First-principles data

a switching path (energies and Berry phases in r²SCAN) run on WO3 in Ima2 finished: ideal polarisation reversal field = 6.9 MV/cm
r2SCAN run on YbGa4 in I4/mmm finished: V/N = 19.4 Å³/atom; vs experimental value: volume = 20.07 Å³/atom (diffraction)
r²SCAN+rVV10 run on GaTaCGe in P3m1 finished: calculated band gap = 0.00 eV
r²SCAN+rVV10 run on Y3Ni4B4C3 in I4/mmm finished: net magnetization = 0.00 Bohr magnetons per atom